Computed values

1. Sr5Cr3O12F (P63): HSE06 computed energy gap 2.30 eV
2. Al4P2AsSb (R3m, No. 160), at 8 GPa: r2SCAN (remark: doubtful: the gap is so narrow that the bands may be crossed or inverted) computed energy gap 0.12 eV
3. GaNbO4 (I41md): revPBE0 computed energy gap 4.26 eV
4. tetragonal MgH2, at 4.5 GPa: PBEsol computed energy gap 3.49 eV
5. YbCl2 (Pbca, No. 61): revTPSS computed energy gap 0.79 eV
6. HgZn2Se3 (Cc, No. 9): HSE06 computed energy gap 1.44 eV
7. AlSi2C4P (I-42m, No. 121): HSE06 computed energy gap 2.22 eV
8. PdAl2 (Fm-3m, No. 225), at 8 GPa: HISS+SOC computed energy gap 0.00 eV
9. Ba2HfGeO6 (P4/mmm, No. 123), +2% uniaxial strain along [100]: PBEsol computed energy gap 1.64 eV
10. Li2SiSe3 (Cmc21): HSE06 computed energy gap 3.28 eV
11. Bi3AsSe3Te3 (R3m, No. 160), on the lattice of Bi3SbSe3Te3: HSE06+D3(BJ) computed energy gap 0.87 eV
12. Ba7Ti2Nb4O21 (R-3m, No. 166): HSE06 computed energy gap 4.03 eV
13. TiSi39C40 (Pm, No. 6): DD-r²SCANH computed energy gap 3.30 eV
14. AuNbS2 (P63/mmc, No. 194): HSE06 computed energy gap 0.23 eV
15. LaRhO3 (Pnma), on the r2SCAN structure: PBE0 computed energy gap 2.90 eV; vs lab value: band gap 1.35 eV
16. LaSeCl (Pmmn), on the lattice of YSeCl: vdW-DF-C09 computed energy gap 1.65 eV
17. KTl2OsCl8 (P2/m, No. 10): HSE06 computed energy gap 0.70 eV
18. C16H12CdN6S4 (P21/c, No. 14): HSE06 computed energy gap 2.10 eV
19. KLi3Ca4Cl12 (Im-3, No. 204): HSE06 computed energy gap 6.79 eV
20. PdO2 (P-3m1, No. 164): r²SCAN+rVV10 computed energy gap 1.09 eV
21. AgBiOSe (P4/nmm, No. 129): HSE12 computed energy gap 1.34 eV; vs lab value: band gap 0.96 eV (powder, optical characterization)
22. orthorhombic perovskite NaCoF3: HSE06 computed energy gap 5.09 eV
23. Cu2CdGeTe3Se (I-42m, No. 121), chemically disordered alloy: HSE06 computed energy gap 0.73 eV
24. Sr2V2O7 (Cmc21, No. 36): HSE06 computed energy gap 2.81 eV; vs lab value: Sr2V2O7 (P-1): band gap 2.97 eV (powder, UV-visible absorption edge)
25. K3CuPd2F9 (C2/m, No. 12): HSE06 computed energy gap 3.10 eV
26. MgCd2Zn3S6 (P3m1, No. 156), +2% biaxial strain in the (11-20) plane: GW (G0W0 from PBE) computed energy gap 2.28 eV
27. pyrite-type OsSe2: PBE0 computed energy gap 1.43 eV
28. Cs2RuO2Cl4(100) surface (I4/mmm, No. 139), 14.5 Å film: rev-vdW-DF2 computed energy gap 1.28 eV
29. In3Sn5 (Pmmm, No. 47): r²SCAN+rVV10 computed energy gap 0.00 eV
30. Au4InBi (Cmcm, No. 63): HSE06 computed energy gap 0.00 eV
31. Te3SeO8 (Pm, No. 6): rVV10 computed energy gap 3.10 eV
32. ZnCoF4 (P21/c, No. 14): HSE06 computed energy gap 4.72 eV